{"formula": "Y2Ti2O5Se2", "sg": "I4/mmm", "case": "conduction electrons", "xc": "HSE06 + SOC", "peak relaxation-time-normalized power factor at 300 K [×10¹⁰ W/(m K² s)]": 9.2, "peak relaxation-time-normalized power factor at 600 K [×10¹⁰ W/(m K² s)]": 18, "peak relaxation-time-normalized power factor at 900 K [×10¹⁰ W/(m K² s)]": 26}
{"formula": "Fe2Ni5Ga", "sg": "Fmmm", "xc": "DFT-r2SCAN", "magnetization M [μ_B/atom]": 1.04}
{"formula": "La2Pt3GaSn4", "sg": "P-4m2", "case": "119Sn Mössbauer spectrum", "xc": "DFT-r2SCAN", "mean isomer shift δ with respect to CaSnO3 or SnO2 [mm/s]": 1.66}
{"formula": "rhombohedral Sb", "sg": "R-3m", "xc": "HSEsol", "volume [Å³ per atom]": 29.9, "lab value": "volume = 30.21 Å³/atom (299 K, diffraction)"}
{"formula": "molybdenum sulfide selenide", "sg": "P-6m2", "xc": "r2SCAN+rVV10", "Mo–S nearest-neighbor distance [angstrom]": 2.42, "Mo–Se nearest-neighbor distance [angstrom]": 2.51}
{"formula": "Ba2Mg2SnSi", "sg": "P4mm", "xc": "DFT-r2SCAN", "reflectance dip wavelength [nm]": 430, "reflectivity at the dip wavelength [%]": 44}
{"formula": "Ta2CoB2", "sg": "Immm", "case": "on the lattice of Mo2CoB2", "xc": "LAK", "electronic density of states near the Fermi level (within about 0.2 eV) [states/eV per atom]": 0.461}
{"formula": "monoclinic ZrO2", "sg": "P21/c", "case": "Cl on O's site", "xc": "DFT-r2SCAN", "(+1/0) thermodynamic transition level above the valence band edge [eV]": 4.05, "(0/-1) thermodynamic transition level above the valence band edge [eV]": 4.22}
{"formula": "NaAlSe2", "sg": "C2/c", "case": "+0.8% biaxial strain in the (001) plane", "xc": "DFT-r2SCAN", "remark": "without LO-TO splitting", "highest phonon wavenumber at q = 0 (without LO–TO splitting) [cm^-1]": 424}
{"formula": "Y6SnGe2Se3", "sg": "C2/m", "xc": "r2SCAN+rVV10", "principal component of the electric field gradient at the tin site [×10²¹ V/m²]": 6.92, "quadrupole asymmetry parameter for tin": 0.28, "principal component of the electric field gradient at the germanium site [×10²¹ V/m²]": -0.62, "quadrupole asymmetry parameter for germanium": 0.32, "magnitude of C_Q(Ge) [MHz]": 2.96, "highest NQR transition frequency for Ge [MHz]": 0.490}
{"formula": "hexagonal Cr2AlC(0001)/Co2Si-type Ni2Ge(001) stack", "xc": "r2SCAN+rVV10", "interface separation energy [J/m²]": 4.57, "shortest film–substrate distance [angstrom]": 2.30, "junction contact potential [eV]": -0.09}
{"formula": "TlAgBiCl6", "sg": "C2", "xc": "r2SCAN+rVV10", "magnitude of the Ag spin magnetic moment with spin-orbit coupling [μ_B]": 0.32}
{"formula": "In2Al4As3P3", "sg": "P3m1", "case": "-0.75% biaxial strain in the (0001) plane", "xc": "DFT-HSE06", "CBM effective mass [m_e]": 0.33}
{"formula": "Tl2GeO3", "sg": "P21/c", "xc": "DFT-r2SCAN", "shear modulus of elasticity [GPa]": 13, "Young modulus [GPa]": 32}
{"formula": "MoRu3", "sg": "P-6m2", "xc": "DFT-r2SCAN", "absolute ratio of negative- to positive-Grüneisen mode contributions to thermal expansion at 300 K, calculated with r²SCAN [%]": 0.00, "direction-averaged CLTE at 300 K (full QHA with r2SCAN) [10⁻⁶/K]": 7.5, "E·⟨α_L⟩² (⟨α_L⟩ from r2SCAN at T = 300 K) [J/(m³ K²)]": 20.0}
{"formula": "Sr2Ca2As2O", "sg": "I4/mmm", "xc": "r2SCAN + SOC", "a-axis Seebeck coefficient α_a (undoped, T = 900 K) [μV K⁻¹]": -326, "intrinsic Seebeck coefficient along the c axis at 900 K [μV K⁻¹]": -462}
{"formula": "Y2MoO6", "sg": "C2/c", "xc": "DFT-HSE06", "computed smallest direct gap [eV]": 3.44, "computed E_gap with SO coupling [eV]": 3.42}
{"formula": "Ag7Te6F31", "sg": "P1", "xc": "DFT-r2SCAN", "ΔE_hull [meV/atom]": 5, "atomisation energy per atom [eV atom⁻¹]": 3.31, "theoretical density [g/cm3]": 5.37, "SOC-corrected formation energy [eV atom⁻¹]": -1.909}
{"formula": "interface of AlAs1−xPx (x = 0.8125) with AlP, pseudomorphic on GaP(001)", "xc": "HSE06 + SOC", "ΔE_c (AlP relative to AlAs0.1875P0.8125) [eV]": -0.002, "ΔE_v (AlAs0.1875P0.8125 relative to AlP) [eV]": 0.177, "computed bandgap of AlAs0.1875P0.8125 [eV]": 2.029, "computed bandgap of AlP [eV]": 2.204}
{"formula": "UAm2N4", "sg": "Pbam", "xc": "DFT-HSE06", "computed energy gap [eV]": 0.96}
{"formula": "Y4PdCd (111)", "sg": "F-43m", "xc": "DFT-r2SCAN", "specific surface energy [J/m²]": 1.08}
{"formula": "Ba3In4O9", "sg": "R32", "xc": "DFT-r2SCAN", "computed smallest direct gap [eV]": 2.29}
{"formula": "RbBa2AgHg2Se2S2F2", "sg": "C2/m", "xc": "DFT-r2SCAN", "formation energy from the elements [eV atom⁻¹]": -1.75}
{"formula": "ordered AlSb0.75As0.25", "sg": "P-43m", "case": "at 300 K", "xc": "r2SCAN+rVV10", "lattice heat conductivity [W m⁻¹ K⁻¹]": 44, "κ_L (isotopically pure) [W m⁻¹ K⁻¹]": 45, "lattice thermal conductivity at a grain size of 100 nm [W m⁻¹ K⁻¹]": 13, "lattice thermal diffusivity (D_lat) [mm²/s]": 32, "volumetric heat capacity at constant volume [MJ/(m³ K)]": 1.36, "heat-capacity-weighted relative anharmonic linewidth (% of phonon frequency)": 0.27}